DFT results

niobium iron boride (Nb2Fe21B6) (space group Fm-3m, #225)
functional: DFT-r2SCAN
volume: 10.6 Å³ per atom

UO2Br (space group Cmcm, #63)
functional: r2SCAN+D3(BJ)
volume: 20.8 Å³ per atom
experiment: volume = 20.63 Å³/atom (diffraction)

TaVCr4Ga2 (space group I4/mmm)
functional: MACE-MPA-0 (machine-learned potential)
volume: 13.8 Å³ per atom

CdAlPS (space group R3m, #160)
functional: MS-PBEl
volume: 22.9 Å³ per atom